First-principles data

PBEsol gives Co₄Ni₃Ti (space group I4/mmm) (at p = 9 GPa) a volume per atom of 10 Å³ per atom.
r2SCAN predicts that V3Zn4 (space group P21/m) has a fractional change in magnetic moment per fractional change in volume of 2.91 and a bulk modulus (K) of 114 GPa.
r2SCAN+rVV10 with HSE06 band edges predicts that Ta₅Si₃(110) on trigonal La₂O₃(0001) (remark: this method failed a lab check: a barrier's change between two metals on one substrate) has an n-type SBH of 1.58 eV and a p-type SBH of 3.70 eV.
r2SCAN predicts that ErMoO4F (space group P21/c) (at 300 K) has a κ_L ∥ a (within one 100 nm grain) of 2.1 W/mK, a b-axis lattice thermal conductivity of a single 100 nm grain of 1.7 W/mK and an intragrain lattice thermal conductivity along c for a grain size of 100 nm of 2.3 W/mK.
r2SCAN predicts that CdSb₂Si (space group I4̄2d) has a hole Fröhlich mass of 0.14 mₑ and a Fröhlich effective mass for electrons of 0.050 mₑ.
DD-RSH-CAM gives the Hf_{Sr} defect in cubic O₃SrTi (remark: further charges may be stable; The perfect crystal gains by a distortion that a defect or a carrier set off in another calculation, so it is probably unstable at 0 K, and these numbers are for the undistorted form) an E_ZPL (hole capture, initial charge +1) of 3.70 eV, a Franck–Condon relaxation energy on hole trapping by the +1 charge state of 1.02 eV, an average phonon energy ⟨ħω⟩ for hole trapping at a defect of charge +1 of 94 meV, a HR factor S, lower limit (h⁺ capture, charge state +1) of 10.8 and a vertical emission energy for radiative hole capture by the +1 state of 2.68 eV.
rVV10 gives Bi₂Li₂O₂SSe (space group P4mm) a bulk elastic modulus of 65 GPa.
WC predicts that CoFeNi₄Pt₄ (space group P4mm) has a computed band gap of 0.0 eV.
r2SCAN+rVV10 with HSE06 band edges predicts that interstitial Ag in CaAgBi (space group P63mc) (in the growth that favours it most) has an E_form (E_F at midgap) of 1.44 eV.
r2SCAN+rVV10 with HSE06 band edges predicts that the Sm_{Bi} defect in Bi₂SSe₂ (space group R3m) (at (0, 0, 0.2) on Wyckoff site 3a, growth optimized to form this defect) has a formation energy (charge +2, Fermi level at VBM) of 0.88 eV and a formation energy (charge 0, Fermi level at VBM) of 0.40 eV.
r2SCAN predicts that Ag₂La₂Mg₃ (space group C2/m) has an average volume of lanthanum atoms by Bader partitioning of 27.3 Å^3, an average volume of magnesium atoms by Bader partitioning of 18.6 Å^3 and an average volume of silver atoms by Bader partitioning of 37.0 Å^3.
r2SCAN+rVV10 with HSE06 band edges gives Pr(0001) on SnS(100) (remark: this method failed a lab check: a barrier's change between two metals on one substrate; 4f levels left out) a p-type SBH of 1.10 eV.
HSE06 predicts that the Al_{Ge} defect in Ga₂GeMgN₄ (space group I4̄2m) (remark: further charges may be stable) has an acceptor ionization energy (-/0) of 0.54 eV and a (-/0) defect level below the bottom of the conduction band of 2.88 eV.
HSE06 predicts that Au₂Ge₂Y (space group I4/mmm) (at p = 3 GPa) (remark: without LO-TO splitting) has a highest optical phonon frequency at Γ of 303 cm-1.
r2SCAN+SOC predicts that Cs2AgTlCl5F (space group I4mm) has a volume per atom of 28 Å³ per atom.
r2SCAN predicts that BiO₆RhSr₃ (space group R3̄c) has a shear modulus of 56.8 GPa, a Young's modulus of elasticity of 146 GPa, a lateral contraction ratio ν of 0.29, a volumetric mass density of 6.92 g/cc, a bulk modulus (K) of 112 GPa and an elastic anisotropy (universal index) of 0.28.
r2SCAN gives a film of Ni₂P on 6H-SiC(0001̄) an interfacial energy γ of 1.42 J m⁻².
r2SCAN+rVV10 gives Tl(0001) on LaScO3(100) (orthorhombic perovskite structure) an interface spacing of 2.42 angstrom.
PET-OMat-S (machine-learned potential) gives Ag₂HfLiNaS₄ (space group P4̄2m) (biaxial ε_∥ = +1%, (001) plane) a volume per atom of 26 Å³ per atom.
PBEsol with ACBN0's U's gives CdCsSe₃Y (space group Cmcm) (geometry from r2SCAN plus rVV10 nonlocal correlation) a computed band gap of 3.1 eV. As measured, it has an optical gap of 2.54 eV (for light along the 11.1 Å axis, at an unstated temperature, by optical absorption, on a single crystal).
r2SCAN+rVV10 shifted to the HSE06 gap predicts that Cs2IrCl2F4 (space group I4/mmm) has a refractive index in the long-wavelength limit of 1.71, an electronic part of the relative permittivity (ε_el) of 2.94, an index of refraction at 589 nm of 1.75, a Δn(λ → ∞) of 0.137, a birefringence Δn at 589 nm of 0.139 and a threshold energy for direct absorption of 1 per micrometer of 5.08 eV.
GW (G0W0 from r2SCAN) gives Sr4RhNbO8 (space group Cmmm) a computed minimum direct band gap of 3.37 eV, a Z_VBM of 0.74, a quasiparticle residue at the bottom of the conduction band of 0.76, a computed electronic band gap E_g with SOC included of 3.16 eV and a computed spin-orbit-corrected direct band-gap energy of 3.35 eV.
r2SCAN predicts that GaHf₄N₂Sn (space group P6̄m2) has a Drude plasma frequency of 4.85 eV, a root-mean-square Fermi velocity of 6.29 ×10⁵ m/s, an electrical resistivity times electron MFP of 13.9 ×10⁻¹⁶ Ω m², a lowest free-carrier plasma energy of 3.34 eV, a largest principal value of ω_p of 5.46 eV and an electrical resistivity times electron mean free path (ρ·λ) for transport along the best axis of 11.6 ×10⁻¹⁶ Ω m².
r2SCAN predicts that the Mo_{Mg} defect (11-fold site) in Mg₉Si₅ (space group P6₃/m) (substituted fraction x = 1/18) has an average DOS within approximately ±0.4 eV of the Fermi level of 0.250 states/eV per atom.